formula & space group & system & functional & remark & result & measured \\
\hline
In2AlP3 & C222 & neutral P-on-In antisite (site 2 of 3), 48-atom cell & hybrid DFT (HSE06) & - & calculated max. energy gap near EF 1.170 eV; calculated occupied-unoccupied gap 0.811 eV & - \\
rhombohedral Ba4SrTe5 & R-3m, #166 & Se substitutional on Te (site 2 of 3), 1 of 20 replaced & hybrid DFT (HSE06) & - & calculated max. energy gap near EF 2.327 eV; calculated occupied-unoccupied gap 2.327 eV & - \\
orthorhombic BaCu3O4 & Cmmm, #65 & - & CAM-B3LYP & doubtful & calculated max. energy gap near EF 5.740 eV; calculated occupied-unoccupied gap 5.740 eV; maximum atom-resolved spin moment 0.656 μB & - \\
monoclinic La2S3 & C2/m, #12 & neutral interstitial S, 30-atom supercell & DFT (r2SCAN) & - & calculated max. energy gap near EF 2.155 eV; calculated occupied-unoccupied gap 2.155 eV & undoped La2S3 (phase not stated): band gap = 2.8 eV \\
monoclinic MgMoF5 & C2/c, #15 & Sc substitutional on Mg, 1 of 4 replaced & B3LYP & not the ground state; doubtful: the k-mesh, or the interpolation on it, may be too coarse & calculated max. energy gap near EF 1.742 eV; calculated occupied-unoccupied gap 0.284 eV & - \\
cubic NaAu3TiTe4 & P-43m, #215 & Se substitutional on Te, dopant: Se, 25% & PBEsol+U & - & calculated max. energy gap near EF 0.420 eV; calculated occupied-unoccupied gap 0.420 eV & - \\
monoclinic RbHgSbSe3 & P2_1/c, #14 & - & DFT (PBEsol) & - & calculated max. energy gap near EF 0.995 eV; calculated occupied-unoccupied gap 0.995 eV & optical gap = 1.7 eV (roughly, at an unstated temperature, by diffuse reflectance) \\
tetragonal Ba4PBiO & I4mm, #107 & - & DD-RSH-CAM & - & calculated max. energy gap near EF 1.262 eV; calculated occupied-unoccupied gap 1.262 eV & - \\
fluorite CaF2 & - & Te substitutional on Ca, 1 of 8 replaced & PBE0-1/3 & doubtful & calculated max. energy gap near EF 4.122 eV & undoped CaF2 (Fm-3m): band gap = 12.1 eV \\
orthorhombic In2TiO5 & Cmcm, #63 & S substitutional on O (2-fold site), 1 of 30 replaced & r2SCAN+D3(BJ) & - & calculated max. energy gap near EF 2.728 eV; calculated occupied-unoccupied gap 2.728 eV & - \\
rhombohedral Na4AgI5 & R-3m, #166 & neutral vacant I site (site 1 of 3), 30-atom supercell & hybrid DFT (HSE06) & - & calculated max. energy gap near EF 2.398 eV; calculated occupied-unoccupied gap 0.355 eV; total spin magnetic moment of the cell 1 μB; maximum atom-resolved spin moment 0.022 μB & - \\
hexagonal YAuO2 & P6_3/mmc, #194 & - & DFT (r2SCAN) & - & calculated max. energy gap near EF 3.083 eV; calculated occupied-unoccupied gap 3.083 eV & - \\